When hexagonal MgBe3Te4 (P63mc) is calculated with r2SCAN+rVV10, the average volume per atom is 25.0 Å³ per atom. We ran HSE12s on tetragonal ZrNbAl (I4/mmm) and found that its average volume per atom is 19.3 Å³ per atom. When monoclinic C3H3BrN2 (P21/c) is calculated with r2SCAN+rVV10, the average volume per atom is 12.2 Å³ per atom. Experiment gives C3H3BrN2 (P21/c) a volume of 12.94 Å³/atom (200 K, diffraction). We ran DFT (PBEsol) on Fe2PtCo2NiGa2 (P-4m2) and found that its average volume per atom is 11.9 Å³ per atom. We ran r2SCAN meta-GGA on tetragonal YCu2AlGe (I4mm) and found that its average volume per atom is 16.9 Å³ per atom. When Tl2Sc2PaSe6 (C2/m) is calculated with r2SCAN+rVV10, the average volume per atom is 29.0 Å³ per atom. When fergusonite gadolinium niobate is calculated with SevenNet-l3i5 (machine-learned potential), the average volume per atom is 13.1 Å³ per atom. When tetragonal BaEuH2I2 (P4mm) is calculated with r2SCAN+rVV10, the average volume per atom is 26.2 Å³ per atom. When cryolite-type Na3CuF6 is calculated with r2SCAN meta-GGA, the average volume per atom is 11.9 Å³ per atom. We ran r2SCAN meta-GGA on orthorhombic Ra2Ga2O5 (Pbca) and found that its average volume per atom is 16.9 Å³ per atom. We ran HSE06 hybrid DFT on B2 MnPd (remark: not the ground state) and found that its average volume per atom is 15.6 Å³ per atom. In experiments on MnPd (Pm-3m), the volume is 15.63 Å³/atom (diffraction). When rhombohedral Sn3IrS8 (R-3m) is calculated with r2SCAN+rVV10, the average volume per atom is 21.7 Å³ per atom. When K2LiTi4Si8O24 (P-1) is calculated with r2SCAN meta-GGA, the average volume per atom is 12.0 Å³ per atom. We ran SG4 on cubic barium zirconate and found that its average volume per atom is 14.6 Å³ per atom. Experiment gives it a volume of 14.73 Å³/atom (diffraction). We ran r2SCAN meta-GGA on rhombohedral Hf5In2C3 (R-3m) and found that its average volume per atom is 16.6 Å³ per atom. We ran r2SCAN+rVV10 on BaCu2HfSe4 (I222) and found that its average volume per atom is 26.4 Å³ per atom.